Simulation summary

compound; space group; system; experimental value; functional; remark; result
GaPt2Ti; P6_3/mmc; -; -; r²SCAN; -; lowest zone-center optical phonon frequency (negative if imaginary) 45.02 cm⁻¹
MoTi5Si2; P-4m2; -; -; PET-MAD-S 1.6 (machine-learned potential); -; lowest zone-center optical phonon frequency (negative if imaginary) 157.2 cm⁻¹
In6P2As3Sb; P3m1; -; -; PET-MAD-S 1.6 (machine-learned potential); "metallic, and in good metals electrons carry most of the heat; the lattice part leaves out scattering by electrons, so may be too high"; "lowest zone-center optical phonon frequency (negative if imaginary) 27.36 cm⁻¹; directionally averaged lattice thermal conductivity κ_L at 300 K 11.42 W/(m·K); basal-plane (⊥ c) lattice thermal conductivity at T = 300 K 12.66 W/(m·K); c-axis κ_lat at 300 K 8.935 W/(m·K); isotropic average of the lattice thermal conductivity tensor at 300 K in the absence of isotopic disorder 11.45 W/(m·K)"
HfCdAg2Se2Te2; Fmm2; -; -; MACE-MPA-0 (machine-learned potential); -; lowest zone-center optical phonon frequency (negative if imaginary) 30.84 cm⁻¹
Mg2Hg3Se5; R3m; -; -; GGA-PBEsol; -; lowest zone-center optical phonon frequency (negative if imaginary) 18.14 cm⁻¹
HfBaLi2O4; I-42m; -; -; PBEsol+U; -; "lowest zone-center optical phonon frequency (negative if imaginary) 129.3 cm⁻¹; average high-frequency dielectric constant 3.689; static refractive index n(0) averaged over directions 1.921; optical birefringence (extraordinary minus ordinary) 0.047"
TiCr5Ga2; P-4m2; -; -; HSE; -; lowest zone-center optical phonon frequency (negative if imaginary) 93.46 cm⁻¹
PtLaGe3; I4mm; uniaxially strained by +1.5% along [001]; -; GGA-PBEsol; -; lowest zone-center optical phonon frequency (negative if imaginary) 77.48 cm⁻¹
PtPdV6; Pm-3; -; -; MACE-MPA-0 (machine-learned potential); -; lowest zone-center optical phonon frequency (negative if imaginary) 84.41 cm⁻¹
SnSi7; Cm; (001) plane strained biaxially by -1.6%; -; r²SCAN; -; lowest zone-center optical phonon frequency (negative if imaginary) 72.12 cm⁻¹
GaAlAsSb; P3m1; -; -; PET-OMAD-S (machine-learned potential); -; "lowest zone-center optical phonon frequency (negative if imaginary) 51.76 cm⁻¹; directionally averaged lattice thermal conductivity κ_L at 300 K 24.09 W/(m·K); basal-plane (⊥ c) lattice thermal conductivity at T = 300 K 26.20 W/(m·K); c-axis κ_lat at 300 K 19.88 W/(m·K); isotropic average of the lattice thermal conductivity tensor at 300 K in the absence of isotopic disorder 24.53 W/(m·K)"
RaLi2GeSe4; I-42m; (001) plane strained biaxially by -1.6%; -; GGA-PBEsol; -; lowest zone-center optical phonon frequency (negative if imaginary) 50.47 cm⁻¹
wurtzite InAs; P63mc; +2% uniaxial strain along [11-20]; -; GFN1-xTB (tight binding); -; lowest zone-center optical phonon frequency (negative if imaginary) 14.69 cm⁻¹
L12 Ir3Ti; Pm-3m; (001) plane strained biaxially by +2%; -; DFT-LDA; -; lowest zone-center optical phonon frequency (negative if imaginary) 125.2 cm⁻¹
L12 InPt3; Pm-3m; -; -; SG4; -; lowest zone-center optical phonon frequency (negative if imaginary) 106.9 cm⁻¹
TiPdGe; P-62m; +1.2% biaxial strain in the (0001) plane; -; SevenNet-0 (machine-learned potential); -; lowest zone-center optical phonon frequency (negative if imaginary) 56.66 cm⁻¹
Ni2TeSe3; R-3m; -; -; rVV10; -; lowest zone-center optical phonon frequency (negative if imaginary) 72.86 cm⁻¹
PdY; Cmcm; -; -; HSE; -; lowest zone-center optical phonon frequency (negative if imaginary) 91.67 cm⁻¹
Ga4PAsSb2; Pmm2; uniaxially strained by +1.5% along [010]; -; HSE; -; lowest zone-center optical phonon frequency (negative if imaginary) 60.97 cm⁻¹
CrPb2O4; I4/mmm; same cell size and shape as Ba2CrO4; -; GGA-PBEsol; -; lowest zone-center optical phonon frequency (negative if imaginary) -104.5 cm⁻¹
Heusler AlCo2Ti; -; (001) plane strained biaxially by +1.2%; -; GGA-PBEsol; -; lowest zone-center optical phonon frequency (negative if imaginary) 215.8 cm⁻¹
SnAs3; Pmm2; -; -; r²SCAN; -; lowest zone-center optical phonon frequency (negative if imaginary) -147.4 cm⁻¹
TiMoZr2Si4; Pm; -; -; GGA-PBEsol; -; lowest zone-center optical phonon frequency (negative if imaginary) 139.3 cm⁻¹
LuTaO4 (lutetium tantalate); Cmcm; -; LuTaO4 (M'-type fergusonite, P2/a, P2/c): electronic permittivity 4.18 (ceramic, 300 K, infrared reflectivity fit); r2SCAN+D3(BJ)-ATM; -; "lowest zone-center optical phonon frequency (negative if imaginary) 88.47 cm⁻¹; average high-frequency dielectric constant 3.436; static refractive index n(0) averaged over directions 1.854"
Li2LaAlO4; I-42m; +2.4% biaxial strain in the (110) plane; -; GGA-PBEsol; -; "lowest zone-center optical phonon frequency (negative if imaginary) 159.2 cm⁻¹; average high-frequency dielectric constant 3.830; static refractive index n(0) averaged over directions 1.957"
InGa4Sb5; R3m; at 6 GPa; -; GGA-PBEsol; -; lowest zone-center optical phonon frequency (negative if imaginary) 18.88 cm⁻¹
In3Te4; R-3m; -; -; r2SCAN+D3(BJ); -; lowest zone-center optical phonon frequency (negative if imaginary) 19.16 cm⁻¹
Si5C; P-6m2; -; -; MEAM (force field); -; lowest zone-center optical phonon frequency (negative if imaginary) -63.38 cm⁻¹
Pb4SiGe3; P3m1; (10-10) plane strained biaxially by -2.25%; -; GGA-PBEsol; -; lowest zone-center optical phonon frequency (negative if imaginary) 17.78 cm⁻¹
Al4InPAs4; R3m; uniaxially strained by +1.5% along [0001]; -; GGA-PBEsol; -; lowest zone-center optical phonon frequency (negative if imaginary) 40.33 cm⁻¹
InVSe2; P-6m2; -; -; HSE; -; lowest zone-center optical phonon frequency (negative if imaginary) 23.64 cm⁻¹
Na6OSe2; P-3m1; same cell size and shape as Na6OTe2; -; r²SCAN; -; "lowest zone-center optical phonon frequency (negative if imaginary) -65.87 cm⁻¹; average high-frequency dielectric constant 3.992; static refractive index n(0) averaged over directions 1.998"